Calculated properties

Formula  Symmetry  System  lab value  Method  Remark  Result
Fd-3m C(110) on P63mc AlN(11-20)  -  -  -  r2SCAN+rVV10 with HSE06 band edges  -  valence band offset (C relative to AlN) 2.13 eV; conduction band offset (C relative to AlN) 1.79 eV
NbNiSe$_3$  P2$_1$/m, no. 11  -  -  r2SCAN+rVV10  -  size of the Nb NMR quadrupolar coupling C$_Q$ 47.0 MHz; max. NQR freq. (Nb) 7.75 MHz
Ti3TaNb2GeSi2  Amm2  -  -  r²SCAN  -  unit-cell parameter a 3.553 angstrom; unit cell dimension b 11.83 angstrom; unit-cell edge length c 6.850 angstrom; D$_{calc}$ 7.374 g/cm3; ⟨d$_{NN}$⟩ 2.589 angstrom
L12 TaIr3  Pm-3m  (110) surface, ending in half a plane of Ir over TaIr  -  r²SCAN  -  γ$_{surf}$ 3.43 J/m2
full-Heusler ZrCo$_2$Ga  -  (001)-plane biaxial strain: +1%  -  PET-OMat-S (machine-learned potential)  -  E$_{strain}$ 2.030 meV atom⁻¹; average in-plane normal stress (+ tensile, − compressive) 2.300 GPa
copper(I) dicyanamide  Cmcm, no. 63  (001)-plane biaxial strain: -1%  -  rVV10  doubtful: two programs disagree under rVV10  lowest Γ-point phonon frequency excluding acoustic modes (imaginary reported as negative) 10.29 cm^-1
wurtzite GaN  P63mc  -  C33 398 GPa (wurtzite, single crystal, bulk), C44 105 GPa (wurtzite), Poisson's ratio 0.255 (isotropic average of measured elastic constants), nanoindentation hardness 15.5 GPa (wurtzite, 300 K), longitudinal speed of sound 8 km/s (wurtzite), transverse speed of sound 4.44 km/s (from the single-crystal elastic constants)  vdW-DF-cx  -  elastic tensor component C$_{33}$ 381.4 GPa; elastic tensor component C$_{44}$ 92.73 GPa; Poisson's ratio from the Hill-averaged bulk and shear moduli 0.261; Vickers hardness predicted by an empirical model 15.94 GPa; speed of sound (longitudinal, polycrystalline) 7.396 km s⁻¹; shear sound speed (polycrystalline) 4.208 km s⁻¹
Ra$_2$ZnSb$_2$  Ibam, no. 72  -  -  r2SCAN+rVV10 shifted to the HSE06 gap  -  calculated E$_{onset}$ − E$_g$ 0.25 eV; direct absorption edge (α = 10 μm⁻¹) 1.91 eV; direct contribution to the absorption coefficient at 589 nm 23 per μm; ideal solar cell efficiency for a 0.5 μm thick absorber with direct absorption only 24.9 %
NiCu$_2$Sn$_4$  C2/m, no. 12  (001) face, 10.3 Å thick layer  -  LDA  doubtful: it includes the strain energy of another functional's geometry  γ$_{surf}$ 1.04 J/m2
Ta4N3  I4/mmm  -  -  PBEsol  -  volume 11.6 Å^3/atom
Cu$_2$HgGeS$_4$(110)/GeSb$_2$Te$_4$(0001) junction  -  -  -  r2SCAN+rVV10 with HSE06 band edges  -  valence band offset (Cu$_2$HgGeS$_4$ relative to GeSb$_2$Te$_4$) -0.79 eV
KAg$_4$F$_7$  Cm, no. 8  -  -  r2SCAN shifted to the HSE06 gap  -  principal index of refraction at λ = 589 nm with vibration direction 39° from c 1.92; refractive index at 589 nm for light polarized at 29° to a 3.34; n (E ∥ b, λ = 589 nm) 3.89